First-principles data

Within PBEsol+DMFT, Mo3VTe8 (space group Pmm2, #25) is found to have an electronic heat capacity coefficient γ of 16.33 mJ/(mol K²).
Within r2SCAN+rVV10, K8CaPo6 (space group I-42m) is found to have an energy above hull of 8 meV/atom, a cohesive energy of 2.72 eV/atom, a states at Fermi level of 0.35 per eV per atom, an unenhanced Sommerfeld coefficient of 12.4 mJ/(mol K²), a density of 4.52 g/cm³ and a formation energy with spin-orbit coupling of -1.029 eV/atom.
Within PBEsol+DMFT, Co2B (dicobalt boride) (space group I4/mcm, #140) (-1.2% equibiaxial strain in (001)) is found to have an electronic heat capacity coefficient γ of 29.592 mJ/(mol K²). Measurements on unstrained Co2B (I4/mcm) find a Sommerfeld coefficient of 13.401 mJ/(mol K²).
Within r2SCAN, ScRh6Ga5 (space group Cmmm, #65) is found to have an energy above hull of 0.0 meV/atom, a cohesive energy of 5.08 eV/atom, a states at Fermi level of 0.31 per eV per atom, an unenhanced Sommerfeld coefficient of 8.8 mJ/(mol K²) and a density of 10.04 g/cm³.
Within PET-OMAD-S (machine-learned potential), monoclinic nickel diphosphide (NiP2) (space group C2/c, #15) is found to have a lowest optical phonon at the zone centre (negative if imaginary) of 122.3 cm⁻¹, a mean linear thermal expansion coefficient at 300 K of 3.074 10⁻⁶/K, a mean Grüneisen parameter at 300 K of 0.385, a heat capacity at constant pressure at 300 K of 62.01 J/(mol K) and an entropy at 298.15 K of 63.66 J/(mol K). When NiP2 (C2/c) is measured, the standard entropy is 73.3 J/(mol K) (298 K). When NiP2 (cubic pyrite type, Pa-3) is measured, the heat capacity is 66.96 J/(mol K) (ceramic, 303.64 K, calorimetry with 4He cooling).
BaSm2O4 (space group Pnma) was studied in r2SCAN, where its isochoric heat capacity (50 K) equals 35.7 J/(mol K), its isochoric heat capacity (100 K) equals 79.1 J/(mol K), its isochoric heat capacity (200 K) equals 130.2 J/(mol K), its isochoric heat capacity (298 K) equals 150.5 J/(mol K), its isochoric heat capacity (600 K) equals 168.0 J/(mol K) and its isochoric heat capacity (1000 K) equals 172.2 J/(mol K).
Within PBEsol+DMFT, Hf4CoAl (space group I422, #97) is found to have an electronic heat capacity coefficient γ of 11.700 mJ/(mol K²).
Within PET-OMAD-S (machine-learned potential), Ta3Pd (space group Pm-3n) is found to have a lowest optical phonon at the zone centre (negative if imaginary) of 94.78 cm⁻¹, a mean linear thermal expansion coefficient at 300 K of 6.505 10⁻⁶/K, a mean Grüneisen parameter at 300 K of 1.674, a heat capacity at constant pressure at 300 K of 97.44 J/(mol K) and an entropy at 298.15 K of 154.48 J/(mol K).
TiTa3B8 (space group P6/mmm) was studied in r2SCAN, quasi-harmonic to first order, at constant pressure, with the electrons' part, if any, where its heat capacity at constant pressure at 300 K by r2SCAN equals 198 J/(mol K).
Within r2SCAN, MgZrNiIr (space group F-43m, #216) is found to have an energy above hull of 26 meV/atom, a cohesive energy of 5.38 eV/atom, a states at Fermi level of 0.59 per eV per atom, an unenhanced Sommerfeld coefficient of 5.56 mJ/(mol K²), a density of 9.65 g/cm³ and a formation energy with spin-orbit coupling of -0.575 eV/atom.
Within r2SCAN, ThNp3S4 (space group Cmmm, #65) is found to have an energy above hull of 0.0 meV/atom, a cohesive energy of 5.93 eV/atom, a states at Fermi level of 0.47 per eV per atom, an unenhanced Sommerfeld coefficient of 8.88 mJ/(mol K²), a density of 9.81 g/cm³ and a formation energy with spin-orbit coupling of -2.000 eV/atom.
Within r2SCAN, Zr3PN6 (space group Cmc21, #36) is found to have an energy above hull of 72 meV/atom, a cohesive energy of 6.29 eV/atom, a states at Fermi level of 0.11 per eV per atom, an unenhanced Sommerfeld coefficient of 2.5 mJ/(mol K²) and a density of 5.56 g/cm³.
ordered CoGa0.8Al0.2(101) (space group P4/mmm, #123) (t_film = 5.6 Å) was studied in PBEsol+DMFT, where its electronic heat capacity coefficient γ equals 11.222 mJ/(mol K²).
W2IrCu (space group I4/mmm, #139) was studied in PBEsol+DMFT, where its electronic heat capacity coefficient γ equals 10.708 mJ/(mol K²).
Within r2SCAN, Pd5Al3 alloyed with Au at 6 of 20 Pd positions and Sn at 4 of 12 Al positions is found to have a volume change on forming from the elements of -7.97 %, a heat of formation of -0.600 eV/atom and an energy above competing phases of 0.051 eV/atom.
Within ab initio molecular dynamics (r2SCAN, at a learned potential's melting point), LaCuSi (space group P63/mmc) is found to have a heat of fusion by ab initio dynamics of 93.6 kJ/mol, a change of volume on melting of 3.8 %, a volume of the crystal at the calculated melting point, by ab initio dynamics of 22.88 Å³ per atom, a density of the melt at the calculated melting point, by ab initio dynamics of 5.37 g/cm³, a mean diffusion coefficient of the melt's atoms at the calculated melting point, by ab initio dynamics of 1.7 10⁻⁵ cm²/s and a density of states at the Fermi level of the melt at the calculated melting point, by ab initio dynamics of 0.57 per eV and atom.
Within r2SCAN+rVV10, ordered BaSe0.8S0.2 (space group Immm, #71) is found to have an isochoric heat capacity (50 K) of 25.6 J/(mol K), an isochoric heat capacity (100 K) of 41.0 J/(mol K), an isochoric heat capacity (200 K) of 47.4 J/(mol K), an isochoric heat capacity (298 K) of 48.8 J/(mol K), an isochoric heat capacity (600 K) of 49.6 J/(mol K) and an isochoric heat capacity (1000 K) of 49.8 J/(mol K).
Ta3W2Ir (space group P4/mmm, #123) was studied in r2SCAN, where its energy above hull equals 82 meV/atom, its cohesive energy equals 8.10 eV/atom, its states at Fermi level equals 0.71 per eV per atom, its unenhanced Sommerfeld coefficient equals 10.08 mJ/(mol K²), its density equals 18.38 g/cm³ and its formation energy with spin-orbit coupling equals -0.287 eV/atom.
Within r2SCAN, Sr2Pd2Ga (space group C2/c) is found to have an energy above hull of 0.0 meV/atom, a cohesive energy of 3.64 eV/atom, a states at Fermi level of 0.23 per eV per atom, an unenhanced Sommerfeld coefficient of 2.65 mJ/(mol K²) and a density of 6.34 g/cm³.
Au7Co (space group Fm-3m, #225) (keeping the Ir7Co lattice) was studied in PBEsol+DMFT, where its electronic heat capacity coefficient γ equals 74.240 mJ/(mol K²).
Within r2SCAN+rVV10, Sr3Pt2Bi3 (space group Cmcm, #63) is found to have an energy above hull of 20 meV/atom, a cohesive energy of 4.10 eV/atom, a states at Fermi level of 0.34 per eV per atom, an unenhanced Sommerfeld coefficient of 6.40 mJ/(mol K²), a density of 9.42 g/cm³ and a formation energy with spin-orbit coupling of -0.843 eV/atom.
Within r2SCAN, Ba7Pd5 (space group C2/m, #12) is found to have an energy above hull of 38 meV/atom, a cohesive energy of 3.38 eV/atom, a states at Fermi level of 0.50 per eV per atom, an unenhanced Sommerfeld coefficient of 14.0 mJ/(mol K²) and a density of 5.61 g/cm³.
Ag (space group P-3c1) was studied in a learned potential, harmonic, on a structure that the potential relaxed and DFT didn't, where its ratio of the lowest phonon gap's upper edge to its lower (1 if there is no gap) by a learned potential equals 1, its zero-point energy by a learned potential equals 21.2 meV per atom and its vibrational entropy at 298 K by a learned potential equals 42.1 J/(mol K). When Ag (cubic, Fm-3m) is measured, the standard entropy is 43 J/(mol K) (298 K).
Ag2PSe4 (space group Cmcm, #63) was studied in r2SCAN, where its isochoric heat capacity (50 K) equals 86.8 J/(mol K), its isochoric heat capacity (100 K) equals 128.1 J/(mol K), its isochoric heat capacity (200 K) equals 156.1 J/(mol K), its isochoric heat capacity (298 K) equals 165.2 J/(mol K), its isochoric heat capacity (600 K) equals 172.2 J/(mol K) and its isochoric heat capacity (1000 K) equals 173.6 J/(mol K).
Within r2SCAN, chalcopyrite-type LiPN2 is found to have a vibrational entropy (50 K) of 0.4 J/(mol K), a vibrational entropy (100 K) of 4.4 J/(mol K), a vibrational entropy (200 K) of 20.4 J/(mol K), a vibrational entropy (298 K) of 39.2 J/(mol K), a vibrational entropy (600 K) of 89.2 J/(mol K) and a vibrational entropy (1000 K) of 134.4 J/(mol K).
MgRuSn2O6 (space group C2/m) was studied in PBEsol+DMFT, where its electronic heat capacity coefficient γ equals 29.40 mJ/(mol K²).
Ag3Bi4S8 (space group C2/m, #12) was studied in r2SCAN, where its energy above hull equals 80 meV/atom, its cohesive energy equals 3.01 eV/atom, its states at Fermi level equals 0.30 per eV per atom, its unenhanced Sommerfeld coefficient equals 10.5 mJ/(mol K²), its density equals 6.72 g/cm³ and its formation energy with spin-orbit coupling equals -0.169 eV/atom.
Within PBEsol+DMFT, TaWCo6 (space group Pmm2) (+1% biaxial strain in the (001) plane) is found to have an electronic heat capacity coefficient γ of 48.448 mJ/(mol K²).
PrRu2Al10 (space group Cmcm, #63) was studied in r2SCAN, where its energy above hull equals 0.0 meV/atom, its states at Fermi level equals 0.22 per eV per atom, its unenhanced Sommerfeld coefficient equals 6.8 mJ/(mol K²) and its density equals 4.77 g/cm³.
Within r2SCAN+U, WOF3 (space group P212121, #19) is found to have an isochoric heat capacity (50 K) of 20.0 J/(mol K), an isochoric heat capacity (100 K) of 48.5 J/(mol K), an isochoric heat capacity (200 K) of 82.0 J/(mol K), an isochoric heat capacity (298 K) of 98.5 J/(mol K), an isochoric heat capacity (600 K) of 116.0 J/(mol K) and an isochoric heat capacity (1000 K) of 121.5 J/(mol K).
Lu2Se3 (lutetium sesquiselenide) (space group C2/m, #12) was studied in r2SCAN, where its lowest optical phonon at the zone centre (negative if imaginary) equals 52.46 cm⁻¹, its mean linear thermal expansion coefficient at 300 K equals 10.62 10⁻⁶/K, its mean Grüneisen parameter at 300 K equals 1.034, its heat capacity at constant pressure at 300 K equals 121.60 J/(mol K) and its entropy at 298.15 K equals 198.25 J/(mol K).
Ce6PuMg2 (space group C2/m) was studied in r2SCAN, where its energy above hull equals 0.0 meV/atom, its cohesive energy equals 3.46 eV/atom, its states at Fermi level equals 1.29 per eV per atom, its unenhanced Sommerfeld coefficient equals 27.27 mJ/(mol K²), its density equals 7.49 g/cm³ and its formation energy with spin-orbit coupling equals -0.065 eV/atom.